Calculated properties

LiI (P63mc) by r²SCAN+rVV10 and r²SCAN => peak center of the strongest Raman line 267 cm^-1, percentage contribution of the strongest mode to the total integrated Raman intensity 45, absolute Raman efficiency of the dominant peak 7.6 ×10⁻⁹ per cm per sr, spectrally integrated Raman efficiency (all bands) 17 ×10⁻⁹ per cm per sr, ⟨ε$_∞$⟩ 3.07; vs experiment: LiI (Fm-3m): electronic permittivity = 3.8 (tabulated)
NbTaMgBa$_3$O$_9$ (P3m1) by DFT-r2SCAN => peak center of the strongest Raman line 784 cm^-1, percentage contribution of the strongest mode to the total integrated Raman intensity 45, absolute Raman efficiency of the dominant peak 280 ×10⁻⁹ per cm per sr, spectrally integrated Raman efficiency (all bands) 610 ×10⁻⁹ per cm per sr, ⟨ε$_∞$⟩ 4.37